Simulation summary

3R-copper gallium oxide by r2SCAN+U → calculated band gap 1.61 eV; vs experimental value: band gap 2.55 eV (powder, optical absorption)
Mn2SiSe4 (space group Pnma), at 300 K by r²SCAN → cubic forces at classical thermal displacements percent of harmonic 19, four phonon percent of heat carrying phonons scattering 8, tunnelling percent of conductivity 16
Cs2TlCd2F7 (space group I4/mmm) by HSE06 → calculated band gap 5.75 eV
MgRhIr2 (space group Imma) by r²SCAN → absorption of a small sphere in water (400 to 700 nm) 13 μm²/μm³, absorption of a small sphere in water (700 to 1350 nm) 2.5 μm²/μm³
orthorhombic Rb₂CmNb₂O₇ (space group Cmcm, no. 63) by r²SCAN → energy of formation -2.83 eV/atom
YMnCoP2 (space group I-4m2) by r²SCAN → states at the Fermi level per eV per atom of its element (Y 4d) 0.32, states at the Fermi level per eV per atom of its element (Mn 3d) 0.71, states at the Fermi level per eV per atom of its element (Co 3d) 0.37, states at the Fermi level per eV per atom of its element (P 3p) 0.087
tetragonal KOsF₈ (space group P4/nmm, no. 129) by r²SCAN → cohesive energy with spin-orbit coupling 3.65 eV/atom
tetragonal PrGa₂Al₂ (space group I4/mmm, no. 139) by r²SCAN → unscreened plasma energy of free electrons 5.52 eV, least unscreened plasma energy over polarisations 5.01 eV, lowest plasmon 13.98 eV, plasmonic quality −ε1/ε2 at 633 nm 0.14, sunlight absorbed by an opaque piece 36 %, daylight through a 10 nm film 17 %
monoclinic ordered Sc₀.₁₂₅Al₀.₈₇₅N (space group Cm, no. 8), (110) slab, terminated by ScAl over 2 N and, on the other side, terminated by 2 Al over 2 N and 2 N by r²SCAN → mean surface energy 2.98 J/m², mean tensile surface stress averaged over directions 0.6 N/m
LaAsO3 (space group P21/m) by GW (G0W0@r2SCAN) → quasiparticle weight at valence top 0.78, quasiparticle weight at conduction bottom 0.81
monoclinic Rb₃NaAuICl₂ (space group Pm, no. 6) by r²SCAN → static permittivity 7.8
orthorhombic Ca₂Al₂O₅ (dicalcium aluminate) (space group Ima2, no. 46) by r²SCAN → strongest infrared line 460 cm-1, strongest infrared line's intensity 900 km/mol, total infrared intensity 6466 km/mol, highest polar longitudinal frequency 900 cm-1
orthorhombic Rb₂MnO₃ (space group Cmcm, no. 63), T/K = 300 by r2SCAN+U → frequency below which heat is carried in 100 nm grains (50%) 236 cm-1, frequency below which heat is carried in 100 nm grains (90%) 507 cm-1
tetragonal CeZn₂Al₂ (space group I4/mmm, no. 139) by r²SCAN → states at the Fermi level per eV per atom of its element (Ce 5d) 0.61, states at the Fermi level per eV per atom of its element (Ce 4f) 0.46, states at the Fermi level per eV per atom of its element (Zn 3d) 0.011, states at the Fermi level per eV per atom of its element (Al 3p) 0.19
monoclinic ordered In₀.₇₅Ga₀.₂₅N (space group Cm, no. 8) by r2SCAN with spin–orbit coupling (remark: The undoped crystal's own electrons and holes change the coefficient by 10 μV/K or more up to 10¹⁹ per cm³ at 600 K and up to 10²⁰ at 900 K, and the second set's often at heavier doping and lower temperature too. Those values, of which some even have their sign reversed, hang on the gap, and on giving electrons and holes the same relaxation time. r2SCAN usually makes a gap too narrow. HSE06 gives these bands a gap of 1.02 eV) → undoped carriers of each sign (300 K) 5.9e+15 per cm³, undoped carriers of each sign (600 K) 5.3e+17 per cm³, undoped carriers of each sign (900 K) 3.1e+18 per cm³
Zn2Sn2As3P (space group C2) by HSE06 → calculated least direct gap 0.97 eV, calculated band gap with spin-orbit coupling 0.88 eV, calculated least direct gap with spin-orbit coupling 0.88 eV
orthorhombic SrRh₂O₄ (space group Pmmn, no. 59), (001) slab, terminated by a half layer of O over a half layer of Rh, Sr, a half layer of O and 4 O by r²SCAN → surface energy 1.67 J/m2
monoclinic BaSr₂OsO₆(O₂) (space group P2/m, no. 10) by r²SCAN → electron density of states mass 1.6 m_e, effective density of conduction states at 300 K 4.9e+19 per cm³, distance to the next conduction band 0.32 eV, hole mass 4.9 m_e, hole density of states mass 5.9 m_e, effective density of valence states at 300 K 3.6e+20 per cm³
tetragonal Au₆InSb (space group P4/mmm, no. 123) by r²SCAN → electrons per atom (filled shells, Sb 5s) 1.9, band centre from the Fermi level (filled shells, Sb 5s) -9.19 eV, electrons per atom (filled shells, Sb 5p) 3.5, band centre from the Fermi level (filled shells, Sb 5p) -3.89 eV
orthorhombic TiRuAl (space group Cmcm, no. 63) by r²SCAN → electrons per atom (filled shells, Ti 3d) 2.8, band centre from the Fermi level (filled shells, Ti 3d) -2.14 eV, electrons per atom (filled shells, Ru 4d) 7.5, band centre from the Fermi level (filled shells, Ru 4d) -3.03 eV, electrons per atom (filled shells, Al 3p) 2.3, band centre from the Fermi level (filled shells, Al 3p) -3.61 eV
CsNaZnH4 (space group P21/m) by r2SCAN shifted to the HSE06 gap → onset of direct absorption at 1 per μm 5.22 eV, calculated onset above band gap 0.20 eV, onset of direct absorption at 10 per μm 5.39 eV, direct absorption at 589 nm 0.00 per μm, efficiency of an ideal solar cell 0.5 μm thick by direct absorption 0.0 %
tetragonal CoAl (cobalt aluminide) (space group P4/mmm, no. 123) by EAM (force field) → volume 13.1 Å³/atom
tetragonal Ta₃Ga₂ (space group P4/mbm, no. 127) by r²SCAN → plasma energy (a) 3.2 eV, plasma energy (c) 5.0 eV
trigonal MnGeTeO₆ (space group P312, no. 149), T/K = 600 by r2SCAN+U → median speed (heat carriers along the worst direction) 1.9 km/s, median lifetime (heat carriers along the worst direction) 5.3 ps